Computed values

PET-OMat-S (machine-learned potential) run on NiRhZn4 (space group I4/mmm) finished: enthalpy of formation = -0.26 eV atom⁻¹
PBEsol run on CaGe2O5 (space group P-1), at 6 GPa finished: computed direct band gap = 2.905 eV
r2SCAN+rVV10 run on I4/mmm Nd2O2Te(101) on Pmn21 Cu2MgSiSe4(010) finished: work of separation = 0.620 J/m², closest atomic contact across the interface = 1.94 angstrom, interface dipole (ID) = -1.08 eV
HSE06 + spin-orbit coupling run on LiNbO6Sr3 (space group R-3c), conduction-band electrons finished: peak τ-scaled power factor σS²/τ at 300 K = 20 ×10¹⁰ W/(m K² s), peak τ-scaled power factor σS²/τ at 600 K = 33 ×10¹⁰ W/(m K² s), peak τ-scaled power factor σS²/τ at 900 K = 36 ×10¹⁰ W/(m K² s)
PBEsol run on Fe2NiRe (space group P4/mmm), at a pressure of 2.5 GPa (remark: doubtful: it relaxed to a cell whose proportions differ from the given one's by over 8%) finished: minimum optical phonon frequency ω_min at the Γ point (imaginary modes negative) = 109.7 cm⁻¹
MACE-MPA-0 (machine-learned potential) run on Hf2Mo (space group Cmcm) finished: minimum optical phonon frequency ω_min at the Γ point (imaginary modes negative) = 71.88 cm⁻¹
r²SCAN run on Ag2BaS3SeSi (space group P1) finished: hydrostatic pressure coefficient of the energy gap = -36.8 meV/GPa, computed band-gap deformation potential dE_g/d ln V = 1.43 eV, K = 38.8 GPa
r²SCAN run on cordierite (Al4Mg2O18Si5), calculated at 300 K finished: phonon thermal conductivity (κph) = 6.9 W/(m K), κ_lat without phonon-isotope scattering = 6.9 W/(m K), lattice thermal conductivity κL for 100 nm grains = 4.1 W/(m K), lattice thermal diffusivity = 3.6 mm²/s, isochoric volumetric heat capacity = 1.94 MJ/(m³ K), mode-heat-capacity-weighted average anharmonic linewidth as a percentage of frequency = 1.4; vs expt.: thermal conductivity = 4 W/(m K) (cordierite, 298 to 573 K)
r2SCAN+rVV10 run on amorphous 53SiO2-31ZnO-16ZrO2 (mol%) (remark: a learned potential made the glass) finished: gravimetric density = 3.509 g/cm³, Young's modulus = 74.135 GPa, average cation coordination number = 4.296, average distance between bonded atoms = 1.830 angstrom, formation energy relative to the pure elements = -2.736 eV atom⁻¹
r2SCAN+rVV10 run on La3Sb2Te (space group P-3m1) finished: ωp = 3.34 eV, vF,rms = 6.45 ×10⁵ m/s, interconnect figure of merit ρλ = 29.1 ×10⁻¹⁶ Ω m², minimum plasma energy ħω_p = 3.09 eV, ωp,max = 3.45 eV, ρ × λ (best axis) = 27.4 ×10⁻¹⁶ Ω m²
r²SCAN run on Au4Cu3Mg (space group I4/mmm), (100) surface finished: surface formation energy = 1.17 J/m²
r2SCAN + spin-orbit coupling run on ZrTiSe4 (space group P2/m), holes (remark: The undoped crystal's own electrons and holes change the coefficient by 10 μV/K or more up to 10¹⁹ per cm³ at 300 K, up to 10²⁰ at 600 K and up to 10²⁰ at 900 K, and the second set's often at heavier doping and lower temperature too. Those values hang on the overlap, and on giving electrons and holes the same relaxation time. r2SCAN can close a real gap. HSE06 gives these bands a gap of 0.23 eV) finished: peak τ-scaled power factor σS²/τ at 300 K = 6.7 ×10¹⁰ W/(m K² s), peak τ-scaled power factor σS²/τ at 600 K = 18 ×10¹⁰ W/(m K² s), peak τ-scaled power factor σS²/τ at 900 K = 33 ×10¹⁰ W/(m K² s)
r²SCAN run on Ir4Sc3Zn (space group P4/mmm) finished: elastic stiffness constant C11 = 292 GPa, elastic stiffness constant C12 = 137 GPa, elastic stiffness constant C13 = 136 GPa, elastic stiffness constant C33 = 305 GPa, elastic stiffness constant C44 = 93.7 GPa, elastic stiffness constant C66 = 106 GPa
r²SCAN run on ScPd3Sn (space group Cmcm) finished: unscreened free-electron (Drude) plasma energy = 4.72 eV, smallest principal value of unscreened ħω_p = 3.21 eV, lowest plasmon excitation energy = 12.00 eV, solar absorptance at zero transmittance = 45 %, fraction of daylight transmitted by a 10-nm-thick film = 32 %, hyperbolic spectral bandwidth Δ(ħω) = 0.00 eV
r2SCAN with HSE06 band edges run on ZnGaON (space group Pca21), N on O's site finished: transition level ε(0/−) measured from the VBM = 1.06 eV, transition level ε(0/−) measured down from the CBM = 1.62 eV
r2SCAN+rVV10 with HSE06 band edges run on MoO6TeZn (space group P2_12_12), nitrogen substitutional on oxygen, Wyckoff 4c, x = 0.24, y = 0.18, z = 0.21, in the chemical potential limit that most favors the defect (remark: further charges may be stable) finished: formation energy ΔEf with the Fermi level at the center of the bandgap = 3.18 eV
r²SCAN run on Pd5Au5Al2 (space group C2/m) finished: enthalpy of formation = -0.38 eV atom⁻¹
r²SCAN run on B2 OsZr finished: ωp = 4.84 eV, vF,rms = 9.32 ×10⁵ m/s, interconnect figure of merit ρλ = 19.8 ×10⁻¹⁶ Ω m²
the RPA on a reaction (on r2SCAN's orbitals) run on Co2HfSi2 (space group I4/mmm) finished: energy released on reaction with solid S (RPA) = 1.96 eV per S atom
GW (G0W0@r2SCAN) run on MgO3Zn2 (space group P3m1), +2.4% strain applied along the [11-20] axis finished: computed direct band gap = 2.987 eV; vs expt.: MgO3Zn2 (alloy, P63mc): band gap = 3.99 eV (film, optical transmission)
r²SCAN run on Nb3Sn2Ti3 (space group R32) finished: ωp = 3.05 eV, vF,rms = 2.31 ×10⁵ m/s, interconnect figure of merit ρλ = 13.2 ×10⁻¹⁶ Ω m², minimum plasma energy ħω_p = 3.00 eV, ωp,max = 3.16 eV, ρ × λ (best axis) = 12.1 ×10⁻¹⁶ Ω m²
r²SCAN run on O6RuSr2Zn (space group C2/m) (remark: has imaginary modes; without LO-TO splitting) finished: highest-frequency Γ mode without LO–TO splitting = 749 cm⁻¹
r2SCAN+rVV10 shifted to the HSE06 gap run on CrFr4Te4 (space group I-42m) finished: long-wavelength index of refraction = 2.35, clamped-ion dielectric permittivity ε(∞) = 5.54, refractive index at a wavelength of 589 nm = 2.20, double refraction at long wavelengths = 0.016, optical birefringence at 589 nm = 0.058, threshold energy for direct absorption of 1 per micrometer = 1.29 eV
r²SCAN run on Au3Zn (space group I4/mmm) finished: volumetric mass density = 16.33 g/cm³, avg. NN distance rNN = 2.838 angstrom, length of lattice vector a = 4.013 angstrom, cell length c = 8.287 angstrom, mean distance between the gold site and the 12 closest atoms = 2.869 angstrom